r2SCAN+U predicts that MnSb4O6Cl2 (space group P212121) has an average Bader volume per Mn atom of 11.3 Å³, an average Bader volume per Sb atom of 20.6 Å³, an average Bader volume per O atom of 15.0 Å³ and an average Bader volume per Cl atom of 29.0 Å³.
r2SCAN predicts that Ca5MgS6 (space group C2/m) has a compression modulus of 63 GPa.
HSE06 gives a Na-on-Sn antisite defect in orthorhombic K3Na2SnP3 (space group Cmce) a (2+/1+) level relative to the valence band maximum of 0.45 eV, a (2+/1+) level's depth below the conduction band minimum of 1.38 eV, a (1+/1−) level relative to the valence band maximum of 0.62 eV, a (1+/1−) level's depth below the conduction band minimum of 1.21 eV, a (1−/2−) level relative to the valence band maximum of 1.16 eV and a (1−/2−) level's depth below the conduction band minimum of 0.67 eV.
r2SCAN gives Y8C3OSe3 (space group R-3m) a bare Drude plasma energy of 2.73 eV, a lowest principal unscreened plasma frequency of 2.07 eV, a lowest bulk plasmon energy of 13.33 eV, an absorptance averaged over the solar spectrum in the opaque limit of 65 %, a luminous transmittance T_lum for a 10 nm thin film of 45 % and a spectral extent of optical hyperbolicity of 0.00 eV.
r2SCAN shifted to the HSE06 gap predicts that RuP3O9 (space group P-1) has a calculated excess of the optical onset over the energy gap of 0.26 eV, a direct absorption edge (α = 10 μm⁻¹) of 3.80 eV, an α at 589 nm (direct transitions only) of 0.00 per μm and an ideal solar cell efficiency for a 0.5 μm thick absorber with direct absorption only of 3.9 %.
r2SCAN+rVV10 gives monoclinic As2Se2S (space group C2/m) (for T = 300 K) a lattice heat conductivity of 1.4 W m-1 K-1, a monoisotopic lattice thermal conductivity of 1.4 W m-1 K-1, a κ_lat (grain size 100 nm) of 1.2 W m-1 K-1, a lattice heat diffusivity of 0.83 mm²/s, a CV of 1.65 MJ/(m³ K) and a heat-capacity-weighted anharmonic phonon linewidth as a percentage of frequency of 6.2.
r2SCAN+rVV10 gives rhombohedral Sn3Se4 (space group R-3m) (for T = 300 K) a median group velocity of heat-carrying phonons along the direction of lowest thermal conductivity of 0.67 km s⁻¹ and a median lifetime of heat-carrying phonons along the direction of lowest thermal conductivity of 16 ps.
r2SCAN+U gives rhombohedral K2NiRh3F12 (space group R-3m) a spin polarization of the current of -100 %.
r2SCAN gives Hg2Mo2O7 (space group P-1) (at 300 K) a median velocity of phonons carrying heat along the best-conducting direction of 1.8 km s⁻¹ and a median τ of heat-carrying phonons along the κ_max direction of 7.1 ps.
HSE06 gives La6CrO12 (space group R-3) a calculated E_gap of 2.0 eV.
r2SCAN + SOC gives CsCaMnCl5 (space group C2/c) an anisotropy constant K of 0.011 MJ/m³, a magnetocrystalline anisotropy energy of 0.017 meV per magnetic atom and a magnetization due to electron spin of 0.23 T.
r2SCAN shifted to the HSE06 gap gives trigonal Li3GdSb2 (space group P-3m1) a calculated excess of the optical onset over the energy gap of 0.77 eV, a direct absorption edge (α = 10 μm⁻¹) of 1.30 eV, an α at 589 nm (direct transitions only) of 41 per μm and an ideal solar cell efficiency for a 0.5 μm thick absorber with direct absorption only of 0.7 %.
r2SCAN predicts that Ag2HfS3 (space group Cmce) has a calculated Eg (direct) of 1.64 eV and a calculated band gap in the presence of spin-orbit coupling of 1.34 eV.
r2SCAN+rVV10 with HSE06 band edges predicts that a vacant O site in antiperovskite Sr3SnO (at the chemical potential limit most favorable to the defect) (remark: further charges may be stable) has a formation energy with the Fermi level at midgap of 0.66 eV.
r2SCAN+U+rVV10 predicts that monoclinic RbTlMnCl4 (space group P2_1/m) has a Mn-site Vzz of -1.68 ×10²¹ V/m², a manganese electric field gradient (EFG) asymmetry parameter of 0.18, a Mn NQCC (absolute value) of 13.4 MHz and a highest-frequency Mn NQR line of 3.99 MHz.
r2SCAN predicts that ZrRh2 (space group P63/mmc) has a volume-normalized absorption cross section of a small nanosphere in water (400–700 nm) of 9.0 μm²/μm³ and a volume-normalized absorption cross section of a small nanosphere in water (700–1350 nm) of 3.5 μm²/μm³.
r2SCAN with HSE06 band edges gives N at the S position in tetragonal Ag2BeSiS4 (space group I-4) (remark: further charges may be stable) an acceptor ionization energy (0/1−) of 0.62 eV and a (0/1−) level's depth below the conduction band minimum of 2.76 eV.
r2SCAN predicts that tetragonal Y5AgAu4 (space group P4/mmm) has a bare Drude plasma energy of 5.11 eV, a lowest principal unscreened plasma frequency of 4.74 eV, a lowest bulk plasmon energy of 11.11 eV, a −ε1/ε2 at 633 nm of 0.69, an absorptance averaged over the solar spectrum in the opaque limit of 38 % and a luminous transmittance T_lum for a 10 nm thin film of 56 %.
OFR2 predicts that the (100) face of tetragonal YCu2Si2 (space group I4/mmm) (7.9 Å thick film) (remark: doubtful: it includes the strain energy of another functional's geometry) has a surface energy per unit area of 1.8 J/m².
r2SCAN+rVV10 gives B1 PbSe a K/μ of 1.78, a longitudinal wave speed cL of 3.40 km s⁻¹, a transverse sound velocity of 1.93 km s⁻¹, a mean sound velocity vm of 2.15 km s⁻¹, a θD of 208 K and a minimum lattice thermal conductivity of 0.43 W m-1 K-1. When it is measured, the longitudinal speed of sound is 3200 m/s, or 3.2 km/s (300 K, ultrasonic pulse-echo), the transverse speed of sound is 1750 m/s (300 K, ultrasonic pulse-echo), the mean speed of sound is 1.963 km/s and the Debye temperature is 138 K (cubic, single crystal).
r2SCAN gives orthorhombic Mg3HgO4 (space group Pmn2_1) (for T = 600 K) an intragranular κ_lat along the a axis (grain size 100 nm) of 3.7 W m-1 K-1, a lattice contribution to the thermal conductivity along b within one grain of size 100 nm of 2.8 W m-1 K-1 and a single-grain lattice thermal conductivity κl (c axis, 100 nm grain) of 4.6 W m-1 K-1.
r2SCAN gives a neutral vacant Se site (site 2 of 2) in triclinic Sn6As2Se3S (space group P-1) (supercell size: 36 atoms) an average outward relaxation of the first-neighbor shell around the defect of -0.035 Å and a maximum host-atom displacement of 0.372 Å.
r2SCAN+rVV10 gives monoclinic InIBr2 (space group C2/m) a convex hull distance ΔE_hull of 1 meV/atom, an E_coh of 2.64 eV per atom, a density of 4.92 g/cc and a ΔHf (incl. SOC) of -0.870 eV per atom.
r2SCAN + SOC predicts that monoclinic AgTiO(AsO4) (space group C2/c) (remark: The holes are so heavy that they may hop rather than move in bands, which the calculation assumes) has an electrical conductivity per relaxation time σ/τ of the undoped material in its most conductive direction at 900 K of 0.00045 ×10¹⁸ per Ω m s, a σ/τ (no doping, second principal direction, T = 900 K) of 0.00013 ×10¹⁸ per Ω m s and a lowest principal conductivity over scattering time at 900 K without doping of 0.00010 ×10¹⁸ per Ω m s.
r2SCAN+rVV10 gives rhombohedral TaSe (space group R-3m) an elastic stiffness constant C11 of 159 GPa, an elastic stiffness constant C12 of 87.6 GPa, an elastic stiffness constant C13 of 20.4 GPa, an elastic stiffness constant C33 of 59.9 GPa, an elastic stiffness constant C44 of 17.7 GPa and an elastic stiffness constant C14 of 8.3 GPa.
r2SCAN gives monoclinic Ag3Au2In (space group C2/c) a calculated E_gap of 0.0 eV.
r2SCAN shifted to the HSE06 gap predicts that monoclinic Ca2CeHfAs4 (space group P2/m) has a calculated excess of the optical onset over the energy gap of 0.34 eV, a direct absorption edge (α = 10 μm⁻¹) of 1.07 eV, an α at 589 nm (direct transitions only) of 46 per μm and an ideal solar cell efficiency for a 0.5 μm thick absorber with direct absorption only of 7.2 %.
PBEsol predicts that monoclinic Na2In2S3Te (space group C2) has a static dielectric constant ε0 of 9.
r2SCAN+rVV10 predicts that monoclinic Na4SnO3 (space group Cc) has a net spin moment of 0.0 Bohr magnetons per atom.
r2SCAN+rVV10 gives the (100) face of cubic La3ZrO (space group Pm-3m) a surface energy per unit area of 1.1 J/m².
r2SCAN+U predicts that trigonal LaMo(PO4)2 (space group P-3m1) has a phosphorus 3p occupation number per atom of 1.0, a centroid of the occupied P 3p PDOS (E_VBM = 0) of -6.15 eV, an oxygen 2p occupation number per atom of 5.0 and a centroid of the occupied O 2p PDOS (E_VBM = 0) of -3.88 eV.
OFR2 predicts that trigonal Pt3Ag2Cu (space group P-3m1) (+2% strain along the [11-20] axis, no transverse cell relaxation) has a DOS within ~0.2 eV of EF of 0.441 states/eV per atom.